tetragonal Ca2Au4ZnSn3 in P-4m2, tetragonal was studied in r²SCAN, where its convex hull distance ΔE_hull equals 47 meV atom⁻¹, its cohesion energy equals 3.42 eV atom⁻¹, its total DOS at the Fermi energy equals 0.39 per eV per atom, its bare Sommerfeld coefficient equals 9.3 mJ/(mol K²), its volumetric mass density equals 9.30 g/cm3 and its heat of formation with spin-orbit effects included equals -0.521 eV atom⁻¹.
Rb2AuBi in Cmcm was studied in r2SCAN+rVV10, where its constant-volume heat capacity (Cv, 50 K) equals 73.6 J/(mol K), its constant-volume heat capacity (Cv, 100 K) equals 91.2 J/(mol K), its constant-volume heat capacity (Cv, 200 K) equals 97.6 J/(mol K), its constant-volume heat capacity (Cv, 298 K) equals 98.8 J/(mol K), its constant-volume heat capacity (Cv, 600 K) equals 99.6 J/(mol K) and its constant-volume heat capacity (Cv, 1000 K) equals 99.6 J/(mol K).
orthorhombic FeS2 (P = 2 GPa) was studied in GGA-PBEsol, where its minimum optical phonon frequency ω_min at the Γ point (imaginary modes negative) equals 211.0 1/cm, its average linear thermal expansion coefficient at 300 K equals 6.722 10⁻⁶/K, its overall Grueneisen parameter (T = 300 K) equals 1.432, its C_p(300 K) equals 60.42 J/(mol K) and its 298.15 K entropy equals 49.62 J/(mol K). Measurements on FeS2 (Pa-3) at ambient pressure find a linear thermal expansion coefficient of 12.5 10⁻⁶/K (powder, 298 to 773 K, neutron diffraction) and a Grüneisen parameter of 1.47 (298 K, from measured expansion, compressibility, heat capacity). Measurements on FeS2 (marcasite, Pnnm) at ambient pressure find a heat capacity of 62 J/(mol K) and a standard entropy of 53.87 J/(mol K) (298 K).
monoclinic Ca2AlWO6 in P21/c, monoclinic was studied in r2SCAN+U, where its phonon entropy S_ph(50 K) equals 7 J/(mol K), its phonon entropy S_ph(100 K) equals 36 J/(mol K), its phonon entropy S_ph(200 K) equals 112 J/(mol K), its phonon entropy S_ph(298 K) equals 179 J/(mol K), its phonon entropy S_ph(600 K) equals 328 J/(mol K) and its phonon entropy S_ph(1000 K) equals 449 J/(mol K).
tetragonal Ca4In3Sn in P4/mmm, tetragonal was studied in r²SCAN, where its convex hull distance ΔE_hull equals 58 meV atom⁻¹, its cohesion energy equals 2.95 eV atom⁻¹, its total DOS at the Fermi energy equals 0.43 per eV per atom, its bare Sommerfeld coefficient equals 8.08 mJ/(mol K²), its volumetric mass density equals 4.57 g/cm3 and its heat of formation with spin-orbit effects included equals -0.602 eV atom⁻¹.
Hf3TiNi6 in Amm2 was studied in PBEsol+DMFT, where its electronic specific heat coefficient C_el/T equals 13.00 mJ/(mol K²).
tetragonal YFe2GeP in I4mm, tetragonal (uniaxial strain ∥ [110]: -1.2%) was studied in PBEsol+DMFT, where its electronic specific heat coefficient C_el/T equals 8.365 mJ/(mol K²).
Cu2GaBS4 in I-4 was studied in GGA-PBEsol, where its mean clamped-ion dielectric constant equals 8.470, its average linear thermal expansion coefficient at 300 K equals 7.829 10⁻⁶/K, its overall Grueneisen parameter (T = 300 K) equals 1.123, its C_p(300 K) equals 168.80 J/(mol K), its 298.15 K entropy equals 199.68 J/(mol K) and its orientationally averaged refractive index in the long-wavelength limit equals 2.910.
Within r²SCAN, tetragonal SrAg2In6 in P4/mmm, tetragonal is found to have a convex hull distance ΔE_hull of 96 meV atom⁻¹, a cohesion energy of 2.60 eV atom⁻¹, a total DOS at the Fermi energy of 0.43 per eV per atom, a bare Sommerfeld coefficient of 9.09 mJ/(mol K²) and a volumetric mass density of 7.13 g/cm3.
Within r²SCAN, hexagonal TaIrZn in P-62m, hexagonal is found to have a convex hull distance ΔE_hull of 35 meV atom⁻¹, a cohesion energy of 5.99 eV atom⁻¹, a total DOS at the Fermi energy of 0.72 per eV per atom, a bare Sommerfeld coefficient of 5.07 mJ/(mol K²), a volumetric mass density of 15.97 g/cm3 and a heat of formation with spin-orbit effects included of -0.480 eV atom⁻¹.
rhombohedral LaNiCuAl in R3m, rhombohedral was studied in r²SCAN, where its convex hull distance ΔE_hull equals 23 meV atom⁻¹, its cohesion energy equals 4.44 eV atom⁻¹, its total DOS at the Fermi energy equals 0.65 per eV per atom, its bare Sommerfeld coefficient equals 6.16 mJ/(mol K²) and its volumetric mass density equals 6.23 g/cm3.
Within r2SCAN, harmonic, at constant volume, tetragonal KRuO4 in I41/a, tetragonal is found to have a r2SCAN harmonic phonon heat capacity at 298 K of 117.6 J/(mol K).